Computed values

formula	symmetry	case	functional	remark	result	measured
cesium zinc scandium sulfide (CsZnScS3)	Cmcm	-	PBEsol	-	density 3.89 g/cm³	-
Ca2Pd3AuSi4	P-4m2	neutral Pd vacancy (site 1 of 3), 40-atom cell	PBEsol	-	density of states within about 0.4 eV of the Fermi level 0.466 states/eV per atom	-
Ba-Pd-Zn-Al compound BaPdZnAl	R3m	-	r2SCAN	-	mean Bader basin volume (Ba) 31.6 Å³; mean Bader basin volume (Pd) 31.8 Å³; mean Bader basin volume (Zn) 20.9 Å³; mean Bader basin volume (Al) 15.3 Å³	-
BaAg2Sb2	P4/nmm	(110) surface, 4.8 Å film	r2SCAN+SOC	-	work function 3.93 eV	-
Rb2AuI	Fm-3m	-	SevenNet-l3i5 (machine-learned potential)	-	lowest optical phonon at the zone centre (negative if imaginary) 33.05 cm⁻¹	-
Tl3NdDy2Te6	C2/m	-	r2SCAN+rVV10	-	hole mass (normal to the ab plane) 0.17 m_e; hole mass (along b) 0.26 m_e; hole mass (along a) 0.26 m_e	-
ZnTe	P63mc	Zn on Te's site, site 2b at 1/3 2/3 0.22	r2SCAN+rVV10 with HSE06 band edges	-	unpaired electrons (charge +2) 0.00; unpaired electrons (charge +1) 1; unpaired electrons (charge 0) 0.00; unpaired electrons (charge -1) 1; unpaired electrons (charge -2) 0.00	-
CaTiO3(001) grown on CdTe(110)	-	-	r2SCAN+rVV10	-	work of separation 0.46 J/m²; shortest distance across 2.21 Å	-
lithium tantalum oxide (Li7TaO6)	R3	Li 1s level, reference: lithium, in space group 229	r2SCAN	-	binding energy from the valence band top 52.59 eV; binding energy shift -2.11 eV; initial state part of the shift -4.38 eV; screening part of the shift 2.26 eV	-
Co2Ni3	I4/mmm	(110) surface, 5.2 Å film	PBEsol	-	density of states within about 0.2 eV of the Fermi level 1.484 states/eV per atom; spin polarisation near the Fermi level -74.33 %; largest spin moment on one atom 1.949 μB	-
Y3O2NS	P63mc	-	r2SCAN	-	volume 16.9 Å³/atom	-
MgHf4InN2	P-6m2	-	r2SCAN	-	interband ε2 (0.5 eV) 60; interband ε2 (0.75 eV) 36; interband ε2 (1 eV) 29; interband ε2 (1.25 eV) 30; interband ε2 (1.5 eV) 23; interband ε2 (2 eV) 17	-
Co28Al	I-43m	-	r2SCAN	-	net moment 1.73 μB/atom	-
PbSn2I6	R-3m	-	r2SCAN+rVV10	-	mean Bader charge (Pb) 0.99 e; mean Bader charge (Sn) 0.97 e; mean Bader charge (I) -0.49 e	-
LaInAl3	Imma	-	r2SCAN	-	shear modulus 41.7 GPa; Young's modulus 104 GPa; Poisson ratio 0.24; density 5.00 g/cm³; hydrostatic bulk modulus 66.7 GPa; universal anisotropy index 0.21	-
matlockite-type lead fluorobromide	-	-	optB88-vdW	-	lattice constant a 4.205 Å; lattice constant c 7.656 Å	a = 4.18, c = 7.59 Å
orthorhombic perovskite lanthanum gallate	-	La_i defect, at the defect's most favorable μ limit	r2SCAN with HSE06 band edges	further charges may be stable	formation energy with Fermi level at valence band top (charge +3) 0.26 eV	-
a-Si–B–Zr–O (21.3 at.% Si, 9.1 at.% B, 4.5 at.% Zr and 65.2 at.% O)	-	-	r2SCAN	a learned potential made the glass	static dielectric constant 4.801	-
Ni-Cu compound NiCu3	Cmmm	-	r2SCAN+SOC	-	orbital moments (spins along c, Ni) 0.043 μB; orbital moments (spins along b, Ni) 0.035 μB	-
α-magnesium sesquicarbide	-	-	r2SCAN	-	percent change of axes for 1 percent of volume (a) 0.19; percent change of axes for 1 percent of volume (b) 0.36; percent change of axes for 1 percent of volume (c) 0.45	-
barium palladium rhodium oxide (BaPdRhO6)	P312	at T = 600 K	r2SCAN	-	lattice thermal conductivity 2.7 W/(m K); isotopically pure lattice thermal conductivity 2.8 W/(m K); lattice thermal conductivity in 100 nm grains 2.5 W/(m K); lattice thermal diffusivity 1.1 mm²/s; isochoric heat capacity 2.56 MJ/(m³ K); heat capacity weighted anharmonic linewidth percent of frequency 2.7	-
4H-SiC channel with an a-Si0.8Be0.2O1.8 dielectric	-	-	r2SCAN with hybrid band edges	a learned potential made the glass; this method failed a lab check: barrier for electrons	electron barrier 2.762 eV	-
thorium sulfide (ThS3)	P21/m	-	r2SCAN+rVV10	-	energy of formation -1.74 eV/atom	-
calcium protactinium chloride (CaPaCl6)	R-3	-	r2SCAN+rVV10	-	other spins edge below the valence band top 3.03 eV; other spins edge above the conduction band bottom 0.42 eV	-
PdPb2–Ge(001) interface	-	-	r2SCAN	-	interface energy 0.57 J/m²	-
β-GaS	P63/mmc	holes	r2SCAN+SOC	-	Seebeck coefficient at 900 K (doping 1e+18 per cm³) 623 μV/K; Seebeck coefficient at 900 K (doping 1e+19 per cm³) 425 μV/K; Seebeck coefficient at 900 K (doping 1e+20 per cm³) 229 μV/K	-
Li3NdTb2Se6	C2/m	-	r2SCAN	4f levels left out	calculated least direct gap 2.37 eV	-
a-Hf–Lu–O (29.6 at.% Hf, 4.4 at.% Lu and 65.9 at.% O)	-	-	r2SCAN+rVV10	a learned potential made the glass; this method failed its lab check; its conductivities tend to be low	Allen-Feldman thermal conductivity at 300 K 0.846 W/(m K); thermal diffusivity at 300 K 0.332 mm²/s	-
Ga3O3(PO4)	R3m	-	r2SCAN	-	energy above hull 0.0 meV/atom; cohesive energy 5.10 eV/atom; density 4.81 g/cm³	density = 4.807 g/cm³ (single crystal, 293 K, X-ray density, single-crystal XRD)
C20H11N3	P-1	-	r2SCAN+rVV10	-	mean electron mass 2.40 m_e	-
sodium technetium oxide (Na2TcO4)	Fd-3m	-	r2SCAN	-	net moment 0.14 μB/atom	-
Cs2HgF5	P4/mmm	-	r2SCAN+SOC	-	volume 23.3 Å³/atom	-